DFT results

At the DFT (r2SCAN) level, PdAuV₂S₄ (space group P-3m1, #164) shows an energy above the hull (EAH) of 70 meV/atom, a cohesive energy (E_coh) of 4.41 eV atom⁻¹, an electronic density of states at the Fermi level N(EF) of 0.45 per eV per atom, a γ_band of 8.40 mJ/(mol K²), a ρ_calc of 6.71 g/cc and a ΔHf (incl. SOC) of -0.822 eV atom⁻¹.
At the DFT (r2SCAN) level, Ni₄RhGa₅ (space group P4/mmm, #123) shows an energy above the hull (EAH) of 43 meV/atom, a cohesive energy (E_coh) of 4.25 eV atom⁻¹, an electronic density of states at the Fermi level N(EF) of 0.39 per eV per atom, a γ_band of 9.1 mJ/(mol K²) and a ρ_calc of 9.30 g/cc.
According to DFT (r2SCAN), Ag₅In₂Ga₂ (space group C2/m, #12) has an energy above the hull (EAH) of 61 meV/atom, a cohesive energy (E_coh) of 2.74 eV atom⁻¹, an electronic density of states at the Fermi level N(EF) of 0.30 per eV per atom, a γ_band of 6.30 mJ/(mol K²) and a ρ_calc of 8.75 g/cc.
According to DFT (r2SCAN), MgHfIn₂ (space group P4/mmm, #123) has an energy above the hull (EAH) of 71 meV/atom, a cohesive energy (E_coh) of 3.37 eV atom⁻¹, an electronic density of states at the Fermi level N(EF) of 0.44 per eV per atom, a γ_band of 4.16 mJ/(mol K²), a ρ_calc of 8.22 g/cc and a ΔHf (incl. SOC) of -0.157 eV atom⁻¹.
According to DFT (r2SCAN), AgZn₃Al₃ (space group P6₃/m, #176) has an energy above the hull (EAH) of 77 meV/atom, a cohesive energy (E_coh) of 2.53 eV atom⁻¹, an electronic density of states at the Fermi level N(EF) of 0.37 per eV per atom, a γ_band of 6.16 mJ/(mol K²) and a ρ_calc of 5.86 g/cc.
At the DFT (r2SCAN) level, hexagonal Ni₃In shows an energy above the hull (EAH) of 51 meV/atom, an electronic density of states at the Fermi level N(EF) of 0.65 per eV per atom, a γ_band of 6.12 mJ/(mol K²) and a ρ_calc of 9.52 g/cc. Experiment gives it a Sommerfeld coefficient of 51.6 mJ/(mol K²) (with the phonons' share taken from Ni₃Sn, at a low temperature, from the heat capacity, on a sintered polycrystal).
At the DFT (r2SCAN) level, Ni₂Ga (space group P6₃/mmc, #194) shows an energy above the hull (EAH) of 32 meV/atom, a cohesive energy (E_coh) of 4.35 eV atom⁻¹, an electronic density of states at the Fermi level N(EF) of 0.39 per eV per atom, a γ_band of 2.76 mJ/(mol K²) and a ρ_calc of 9.05 g/cc.
At the DFT (r2SCAN) level, ScNi6As4 (space group P-6m2) shows an energy above the hull (EAH) of 53 meV/atom, a cohesive energy (E_coh) of 4.41 eV atom⁻¹, an electronic density of states at the Fermi level N(EF) of 0.46 per eV per atom, a γ_band of 12.1 mJ/(mol K²) and a ρ_calc of 7.91 g/cc.
At the DFT (r2SCAN) level, Pr4Y11S22 (space group C2/m) shows an energy above the hull (EAH) of 0.0 meV/atom, an electronic density of states at the Fermi level N(EF) of 0.07 per eV per atom, a γ_band of 5.9 mJ/(mol K²) and a ρ_calc of 4.18 g/cc.
According to DFT (r2SCAN), TaNi₁₅Zn₄ (space group P4/mmm, #123) has an energy above the hull (EAH) of 16 meV/atom, a cohesive energy (E_coh) of 4.35 eV atom⁻¹, an electronic density of states at the Fermi level N(EF) of 0.55 per eV per atom, a γ_band of 26.2 mJ/(mol K²), a ρ_calc of 9.80 g/cc and a ΔHf (incl. SOC) of -0.169 eV atom⁻¹.
According to DFT (r2SCAN), ScGa3Al2 (space group Cmmm) has an energy above the hull (EAH) of 80 meV/atom, a cohesive energy (E_coh) of 3.55 eV atom⁻¹, an electronic density of states at the Fermi level N(EF) of 0.31 per eV per atom, a γ_band of 4.32 mJ/(mol K²) and a ρ_calc of 5.07 g/cc.
According to DFT (r2SCAN), Fe₂MnAl (space group P4/mmm, #123) has an energy above the hull (EAH) of 141 meV/atom, a cohesive energy (E_coh) of 4.08 eV atom⁻¹, an electronic density of states at the Fermi level N(EF) of 0.52 per eV per atom, a γ_band of 4.88 mJ/(mol K²) and a ρ_calc of 6.26 g/cc.
At the DFT (r2SCAN) level, Ti₂FeCoIr₂Ga₂ (space group P-4m2, #115) shows an energy above the hull (EAH) of 41 meV/atom, a cohesive energy (E_coh) of 5.50 eV atom⁻¹, an electronic density of states at the Fermi level N(EF) of 0.18 per eV per atom, a γ_band of 3.36 mJ/(mol K²), a ρ_calc of 11.4 g/cc and a ΔHf (incl. SOC) of -0.655 eV atom⁻¹.
At the DFT (r2SCAN) level, La₂Ni₂In (space group Pbam, #55) shows an energy above the hull (EAH) of 0.0 meV/atom, a cohesive energy (E_coh) of 4.36 eV atom⁻¹, an electronic density of states at the Fermi level N(EF) of 0.61 per eV per atom, a γ_band of 7.20 mJ/(mol K²) and a ρ_calc of 7.41 g/cc. In experiments on La2Ni2In (P4/mbm), the Sommerfeld coefficient is 13 mJ/(mol K²) (from 1 to 4 K, from the heat capacity, on single crystals).
According to DFT (r2SCAN), LaTiTeO₆ (space group P312, #149) has an energy above the hull (EAH) of 112 meV/atom, a cohesive energy (E_coh) of 5.65 eV atom⁻¹, an electronic density of states at the Fermi level N(EF) of 0.18 per eV per atom, a γ_band of 3.69 mJ/(mol K²), a ρ_calc of 5.44 g/cc and a ΔHf (incl. SOC) of -2.540 eV atom⁻¹.
According to DFT (r2SCAN), Ba₃Ga₂Sn₇ (space group P2/m, #10) has an energy above the hull (EAH) of 119 meV/atom, a cohesive energy (E_coh) of 3.31 eV atom⁻¹, an electronic density of states at the Fermi level N(EF) of 0.45 per eV per atom, a γ_band of 12.7 mJ/(mol K²), a ρ_calc of 6.25 g/cc and a ΔHf (incl. SOC) of -0.424 eV atom⁻¹.